Calculated properties

monoclinic LiGd2MgAl2 (C2/m)
functional: DFT-r2SCAN
calculated band gap: 0.00 eV

montroydite (HgO)
functional: r²SCAN+D4
mean atomic volume: 16.4 Å³/atom
observed: volume = 16.07 Å³/atom (diffraction)

wurtzite AlN
functional: DFT-r2SCAN
mass density: 3.27 g/cm^3
energy relative to the most stable decomposition products: -1623 meV/atom
atomisation energy per atom: 5.82 eV per atom
observed: density = 3.26 g/cm³ (hexagonal, theoretical), cohesive energy = 267 kcal/mol

calcite LuBO3 (R-3c)
functional: r²SCAN+rVV10
K0: 164 GPa

tetragonal RbF3 (I4_1/amd)
functional: r²SCAN+rVV10
mean atomic volume: 17.2 Å³/atom

tetragonal KLaAsCl (P4/mmm)
functional: r²SCAN+rVV10
total magnetic moment per atom: 0.00 μ_B/atom

rhombohedral Ni3Sc2S2 (R-3m)
functional: DFT-PBEsol
lowest ω_opt(Γ) (< 0 if imaginary): -40.59 1/cm

CsCl-type RuTi
functional: DFT-r2SCAN
elastic tensor component C44: 93.74 GPa
Drude plasma energy ħω_p averaged over directions: 4.712 eV
⟨ρλ⟩ (orientational average): 16.57 10⁻¹⁶ Ω m²
Poisson's ratio (Voigt–Reuss–Hill average): 0.279
polycrystalline longitudinal elastic wave velocity vl: 6.737 km s⁻¹
vt (polycrystal): 3.731 km s⁻¹

orthorhombic LiCaBi (Pnma)
functional: r²SCANh
total magnetic moment per atom: 0.00 μ_B/atom

ThSi2-type BaGe2 (I4_1/amd)
functional: DFT-r2SCAN
integrated solar absorptance A_sol of an optically flat surface: 50 %
negative of the ratio of the real to the imaginary part of the permittivity at 800 nm: 0.16
optical reflectivity at a wavelength of 800 nm: 58 %
visible light transmission (VLT) at 10 nm film thickness: 45 %

PbCl2 (Fm-3m)
functional: PET-OMAD-S (machine-learned potential)
K0: 43 GPa
observed: PbCl2 (Pnma): bulk modulus = 34 GPa (powder, high-pressure XRD equation of state)

cubic FeCo4Al3 (Im-3m)
functional: DFT-r2SCAN
mean atomic volume: 11.3 Å³/atom

tetragonal VO(AsO4) (P4/n)
functional: DFT-PBE
mass density: 3.31 g/cm^3
energy relative to the most stable decomposition products: 5 meV/atom
atomisation energy per atom: 5.12 eV per atom

cubic ZnFe15 (Pm-3m)
functional: AM05
average DOS within approximately ±0.4 eV of the Fermi level: 0.998 states/eV per atom
spin polarization ratio near the Fermi energy: -1.89 %
maximum spin magnetic moment on a single atom: 2.342 μ_B

PbHfF6 (Cmme)
functional: DFT-r2SCAN
total magnetic moment per atom: 0.00 μ_B/atom

tetragonal TlLa5Te8 (I-4), temperature: 300
functional: Boltzmann equation in PET-MAD, on a structure that the potential relaxed and DFT didn't
MLIP-BTE ⟨κ_lat⟩ at 300 K: 0.73 W/(m K)
lattice thermal conductivity along the most conductive direction at 300 K from the Boltzmann transport equation with a machine-learned potential: 0.77 W/(m K)
phonon thermal conductivity κph in the direction where it is lowest, from the Boltzmann equation with an ML potential at 300 K: 0.72 W/(m K)
MLIP-based Boltzmann-transport lattice thermal conductivity anisotropy (highest/lowest direction) at 300 K: 1.07
isotropic average of κl at 300 K in the absence of isotopic disorder (MLFF-based Boltzmann transport calculation): 0.74 W/(m K)
avg. phonon linewidth/frequency (300 K, BTE, ML potential): 2.0 %

(111) cubic Ag surface (Fm-3m), d_slab = 9.6 Å
functional: SCC-DFTB (tight binding)
surface energy: 1.08 J m-2
observed: Ag (Fm-3m): mean surface energy = 1.14 J/m²

Ti5Si2C3 (R-3m)
functional: DFT-r2SCAN
mass density: 4.46 g/cm^3
energy relative to the most stable decomposition products: 13 meV/atom
atomisation energy per atom: 6.46 eV per atom
electronic DOS g(EF): 0.28 per eV per atom

tetragonal LuMnCoB2 (I-4m2)
functional: DFT-r2SCAN
mass density: 9.25 g/cm^3
atomisation energy per atom: 5.40 eV per atom
electronic DOS g(EF): 0.40 per eV per atom

monoclinic NaLaTi2O6 (P2_1/m)
functional: DFT-r2SCAN
calculated minimum vertical gap between the valence and conduction bands: 3.12 eV

hexagonal FeAl (P6/mmm)
functional: DFT-r2SCAN
E_form: -0.13 eV per atom
observed: FeAl (Pm-3m): formation enthalpy = -50 kJ/mol, or -0.26 eV/atom (thermochemical measurement)

monoclinic MgHfO3 (C2/m)
functional: PBE0
calculated minimum vertical gap between the valence and conduction bands: 6.92 eV
mass density: 6.65 g/cm^3
energy relative to the most stable decomposition products: 81 meV/atom

cubic LaH2, biaxially strained by +1% in the (001) plane
functional: PET-MAD-S 1.6 (machine-learned potential)
lowest ω_opt(Γ) (< 0 if imaginary): 775.7 1/cm

monoclinic MnCrIr2O5F3 (P2_1/c)
functional: r²SCAN+U
K0: 175 GPa